First-principles data

- Na3Ce2CrS6 [C2/m, No. 12]: DFT-r2SCAN mean Bader basin volume (Na) 9.6 Å³, mean Bader basin volume (Ce) 20.1 Å³, mean Bader basin volume (Cr) 10.7 Å³, mean Bader basin volume (S) 32.1 Å³
- MnIn2GeO6 [R3, No. 146]: PBE0 (remark: doubtful) calculated widest gap near the Fermi level 2.512 eV
- C18H12N2O6 [P-1, No. 2]: r²SCAN+rVV10 energy of formation -0.11 eV/atom
- Cs2TeO3 [P321], electrons: r²SCAN + SOC Seebeck coefficient at 300 K (doping 1e+18 per cm³) -614 μV/K, Seebeck coefficient at 300 K (doping 1e+19 per cm³) -417 μV/K, Seebeck coefficient at 300 K (doping 1e+20 per cm³) -229 μV/K, Seebeck coefficient at 300 K (doping 1e+21 per cm³) -89 μV/K
- Fe5Ni6Ge [Immm]: DFT-r2SCAN log moment slope with log volume 0.63, hydrostatic bulk modulus 183 GPa
- potassium hexachlorostannate [P21/c, No. 14]: r²SCAN+rVV10 (remark: without LO-TO splitting) top optical phonon 316 cm-1; vs lab value: K2SnCl6 (Fm-3m): highest zone-centre phonon = 322 cm⁻¹ (powder, Raman spectroscopy)
- LiMgAlF6 [P-31c]: DFT-r2SCAN density 3.25 g/cm³, energy above competing phases 7 meV/atom, cohesive energy 5.07 eV/atom
- Mg2SeS [P3m1], at 300 K: DFT-r2SCAN frequency below which heat is carried in 100 nm grains (50%) 85 cm-1, frequency below which heat is carried in 100 nm grains (90%) 156 cm-1
- Ni2Si on Si(111), with segregated Te: r²SCAN with HSE06 band edges (remark: this method failed its lab check) electron barrier 0.26 eV, hole barrier 0.86 eV
- SrZn2P2 [P-3m1, No. 164]: r²SCAN shifted to the HSE06 gap calculated onset above band gap 1.01 eV, onset of direct absorption at 10 per μm 2.93 eV, direct absorption at 589 nm 0.34 per μm, efficiency of an ideal solar cell 0.5 μm thick by direct absorption 9.9 %
- SrCaYAgSe4 [P2/m], -0.8% biaxial strain in the (001) plane: DFT-r2SCAN longest distance from Se to its first shell of neighbours 3.078 Å, strain normal to the (001) plane 0.718 %
- Eu5Pd2 [C2/c]: DFT-r2SCAN density of states within about 0.4 eV of the Fermi level 2.718 states/eV per atom, spin polarisation near the Fermi level 82.43 %, largest spin moment on one atom 6.985 μB